| formula | space group | system | method | remark | result | experimental value |
|---|---|---|---|---|---|---|
| Mg2InVO6 | R3 | - | DFT-r2SCAN | signs depend on the cell's orientation | EO coefficient r33 13.4 pm/V; EO coefficient r13 7.61 pm/V; EO coefficient r51 6.44 pm/V; EO coefficient r41 -0.52 pm/V; EO coefficient r11 0.39 pm/V; EO coefficient r22 0.26 pm/V | - |
| (10-10)-oriented hexagonal PtSrSb surface | P-6m2 | terminated by Pt over Sb | r2SCAN+rVV10 | - | vacuum work function 5.0 eV | - |
| rhombohedral Ga$_3$AgFr$_2$F$_{12}$ | R-3m | - | DFT-r2SCAN | - | francium electric field gradient (V$_{zz}$) -5.29 ×10²¹ V/m²; Fr quadrupolar asymmetry parameter η$_Q$ 0.00; silver electric field gradient (V$_{zz}$) 2.66 ×10²¹ V/m²; Ag quadrupolar asymmetry parameter η$_Q$ 0.00; gallium electric field gradient (V$_{zz}$) -8.30 ×10²¹ V/m²; Ga quadrupolar asymmetry parameter η$_Q$ 0.06 | - |
| BiAuF8 | P21/m | - | r2SCAN+rVV10 | - | energy separation ΔE to the next valence band 0.16 eV | - |
| tetragonal Ir$_5$ZrP | P4/mmm | - | DFT-r2SCAN | - | formation energy per atom -0.7 eV/atom | - |
| triclinic La$_2$Pb$_4$O$_7$ | P-1 | - | DFT-r2SCAN | - | calculated E$_P$ at the smallest direct gap 0.01 eV | - |
| Ti10Ga3Sb3 | P-62m | - | DFT-r2SCAN | - | reflectance at 450 nm 41 %; reflectance at 550 nm 52 %; reflectance at 633 nm 57 %; reflectance at 650 nm 56 % | - |
| NdCo2B2 | I4/mmm | - | DFT-r2SCAN | - | mean Bader effective charge Q$_B$ of Nd 1.59 e; mean Bader effective charge Q$_B$ of Co -0.18 e; mean Bader effective charge Q$_B$ of B -0.62 e | - |
| rhombohedral NiMnP$_2$O$_8$ | R3 | - | r2SCAN+U | - | mean Bader effective charge Q$_B$ of Ni 1.47 e; mean Bader effective charge Q$_B$ of Mn 2.14 e; mean Bader effective charge Q$_B$ of P 3.90 e; mean Bader effective charge Q$_B$ of O -1.43 e | - |
| tetragonal Hf$_2$GeSb$_3$ | P-4m2 | - | DFT-r2SCAN | - | per-atom electron population of the occupied Sb(5s) states 1.5; occupied Sb 5s band centre relative to E$_F$ -9.60 eV; per-atom electron population of the occupied Sb(5p) states 3.4; occupied Sb 5p band centre relative to E$_F$ -3.20 eV | - |
| monoclinic ZrTeSeS | P2$_1$/m | at 600 K | r2SCAN+rVV10 | - | median phonon group velocity (heat-carrying modes, minimum-κ direction) 1.5 km s⁻¹; median relaxation time τ of the heat carriers in the most thermally resistive direction 37 ps | - |
| (001)-oriented orthorhombic V$_2$TiC surface | Cmcm | terminated by TiC over V | DFT-r2SCAN | - | vacuum work function 2.9 eV | - |
| rhombohedral RhBO$_3$ | R-3c | valence-band holes | HSE06 + SOC | - | 900 K Seebeck coefficient when doped to 1e+18 carriers per cubic centimeter 890 μV/K; 900 K Seebeck coefficient when doped to 1e+19 carriers per cubic centimeter 691 μV/K; 900 K Seebeck coefficient when doped to 1e+20 carriers per cubic centimeter 493 μV/K; 900 K Seebeck coefficient when doped to 1e+21 carriers per cubic centimeter 295 μV/K | - |
| tetragonal Ga$_3$Pt$_4$TiSr$_2$ | P-4m2 | - | DFT-r2SCAN | - | density of states at the Fermi energy including spin-orbit interaction 0.51 per eV per atom | - |
| Hf2ON2 | P1 | Si on N's site, site 1a at 0.98 0.2 0.92 | r2SCAN with HSE06 band edges | further charges may be stable | ZPL energy for hole capture by the -1 charge state 2.17 eV; Franck–Condon relaxation energy on hole trapping by the -1 charge state 0.74 eV; mean phonon energy of the q → q + 1 hole-capture transition with q = -1 54 meV; lower bound on the Huang–Rhys factor S for hole capture in charge state -1 13.7; classical barrier for nonradiative hole capture in charge state -1 0.69 eV; free-to-bound emission peak (radiative hole capture, initial q = -1) 1.43 eV | - |
| FeIr3 | C2/m | - | DFT-r2SCAN | - | mean Bader effective charge Q$_B$ of Fe 0.79 e; mean Bader effective charge Q$_B$ of Ir -0.26 e | - |
| orthorhombic Ni$_5$V$_3$ | Pbam | neutral Va$_{Ni}$ (site 1 of 3), 32-atom cell, Ni-rich | DFT-r2SCAN | - | defect formation energy 2.1 eV | - |
| trigonal Nd$_2$O$_2$Se | P-3m1 | at 600 K | DFT-r2SCAN | - | κ$_L$ ∥ a (within one 100 nm grain) 5.2 W/mK; intragranular κ$_{lat}$ along the b axis (grain size 100 nm) 5.2 W/mK; intragrain lattice thermal conductivity along c for a grain size of 100 nm 3.4 W/mK | - |
| hexagonal Ti$_2$Zr$_3$Sc | P-62m | - | DFT-r2SCAN | - | L* value 81; CIE 1976 a* coordinate 0.00; CIELAB b* -2; colour coordinate C* (CIELAB) 2 | - |
| alpha-MnAs | - | - | DFT-r2SCAN | - | bulk modulus B$_0$ 70 GPa | bulk modulus = 28.8 GPa (single crystal, Reuss value from compliances measured by Dörfler and Bärner) |
| rhombohedral InO$_3$H$_3$ | R-3 | - | DFT-PBEsol | - | formation energy per atom -1.3 eV/atom | InO3H3 (Im-3): formation enthalpy = -895 kJ/mol, or -1.33 eV/atom (298 K) |
| tetragonal InK$_3$Br$_4$ | I4/mmm | - | DFT-r2SCAN | - | hole effective mass (harmonic mean over directions) 0.428 m_e | - |
| tetragonal AlFeTi$_2$ | P4/mmm | - | DFT-r2SCAN | - | μ$_{0M}$ 0.077 T; spin polarization at the Fermi level -19 % | - |
| orthorhombic AlOF | Pnma | - | G0W0 from r2SCAN | - | calculated G0W0+SOC direct band gap 9.88 eV; calculated direct QP gap minus fundamental QP gap (G_0W_0, SOC included) 0.32 eV | - |
| Sc2O | P-3m1 | (0001) surface | r2SCAN+rVV10 | - | surface energy γ 1.6 J m⁻² | - |
| Ti2Co7 | Fmmm | - | PET-OMat-S (machine-learned potential) | - | formation energy per atom -0.2 eV/atom | - |
| monoclinic ZrRb$_3$Sb$_2$Te$_6$ | C2/m | - | r2SCAN+rVV10 | - | μ$_{0M}$ 0.027 T; spin polarization at the Fermi level 100 % | - |
| La5Sn3 | I4/mcm | - | DFT-r2SCAN | - | product of resistivity and electron mean free path along the least favourable axis 57.6 ×10⁻¹⁶ Ω m²; degree of spin polarization of the current 16 % | - |
| 2H-MoSe$_2$ | - | Fe$_{Mo}$, in the growth that favours it most | r2SCAN+rVV10 with HSE06 band edges | The perfect crystal gains by a distortion that a defect or a carrier set off in another calculation, so it is probably unstable at 0 K, and these numbers are for the undistorted form | defect formation energy at mid-gap 1.61 eV | - |
| triclinic C$_{11}$H$_{15}$NO | P-1 | - | r2SCAN+rVV10 | - | average Bader volume of C 9.9 Å³; average Bader volume of H 6.4 Å³; average Bader volume of O 16.8 Å³; average Bader volume of N 14.1 Å³ | - |
| C21H14N2O3 | P21 | - | DFT-HSE06 | - | calculated direct gap E$_g$^dir 3.69 eV; bandgap calculated with spin–orbit coupling (SOC) 3.63 eV | - |
| Ta2Nb5Pd | I4/mmm | neutral Ta-on-Pd antisite, 32-atom cell | DFT-r2SCAN | - | density of states N(E) averaged over approximately E$_F$ ± 0.4 eV 1.038 states/eV per atom | - |